DFT results

compound  symmetry  case  method  remark  Sommerfeld parameter γ [mJ/(mol K²)]  experiment
RuIr2Co2  -  (0001) film, about 10 Å thick (on the ordered crystal's own axes)  PBEsol+DMFT  -  45.820  -
Ga2HfLaPd2  P-3m1, No. 164  -  PBEsol+DMFT  -  13.980  -
ZrCo5Al2  R-3m  on the lattice of VCo5Al2  PBEsol+DMFT  -  110.08  -
Ta4VW5  P4/mmm, No. 123  -  PBEsol+DMFT  -  19.16  -
Mn2P  I4/mcm  +3.6% shear strain between [001] and [110]  PBEsol+DMFT  -  15.369  unstrained Mn2P (P-62m): Sommerfeld coefficient 23.7 mJ/(mol K²) (by adiabatic calorimetry)
titanium diarsenide (TiAs2)  P6422, No. 181  -  PBEsol+DMFT  -  4.047  -
C2SiV  Pmn21, No. 31  in the unit cell of WSiC2  PBEsol+DMFT  -  10.696  -
C8CrTa4WZr2  P-1, No. 2  -1.5% equibiaxial strain in (001)  PBEsol+DMFT  -  31.98  -
Al10TiW  P312, No. 149  -  PBEsol+DMFT  -  16.16  -
AlCuFeTi  F-43m, No. 216  -  PBEsol+DMFT  -  10.776  -
Rh6Al2B  Fm-3m  (111) surface, 4.5 Å film  PBEsol+DMFT  -  53.100  -
YCoAl2  Cmcm  -  PBEsol+DMFT  -  9.216  -
V2PtGa  P4/mmm  -  PBEsol+DMFT  -  16.792  -
CoInSc3  P63/mmc, No. 194  -  PBEsol+DMFT  -  13.800  -
A15 IrV3  Pm-3n, No. 223  +3.6% equibiaxial strain in (111)  PBEsol+DMFT  -  9.432  -
ThCr2Si2-type As2BaRu2  -  -  PBEsol+DMFT  -  4.635  Sommerfeld coefficient 4.9 mJ/(mol K²) (below 8 K, from the heat capacity, on a polycrystal)
PtRhScY (110) surface  P4mm, No. 99  t_film = 4.7 Å  PBEsol+DMFT  -  6.440  -
Ni3PtS4  Fmmm, No. 69  -  PBEsol+DMFT  -  15.288  -
SSeV  Cm, No. 8  -  PBEsol+DMFT  -  12.789  -
WCo2Al  Fm-3m  -  PBEsol+DMFT  -  30.124  -
AgLaNTi  Cmcm, No. 63  -  PBEsol+DMFT  -  7.224  -
AuMn2Zr3  P4/mmm, No. 123  -  PBEsol+DMFT  -  18.420  -
FeGeSc  I4/mmm, No. 139  -  PBEsol+DMFT  -  4.977  -
ZrMoSi4C6  Pmm2  -  PBEsol+DMFT  -  4.69  -
NbOS  Pm, No. 6  -  PBEsol+DMFT  -  3.093  -
HfSe4V  P21/m, No. 11  -  PBEsol+DMFT  -  25.410  -
kotulskite (palladium monotelluride) (PdTe)  -  -  PBEsol+DMFT  -  2.734  Sommerfeld coefficient 6.3 mJ/(mol K²) (below 10 K, from the heat capacity, on a polycrystal)
Heusler Co2GeTi  -  -  PBEsol+DMFT  doubtful: differences from other cells or methods may come from unequal k-meshes, smearings or other settings  24.060  -
CrIr10Ta  C2/m, No. 12  -  PBEsol+DMFT  -  29.05  -
MoGe2  Pnma  -  PBEsol+DMFT  -  1.068  -
C54 titanium digermanide (TiGe2)  -  +1% equibiaxial strain in (001)  PBEsol+DMFT  -  2.775  -
W2Ru3Al3  P-6m2  -  PBEsol+DMFT  -  14.296  -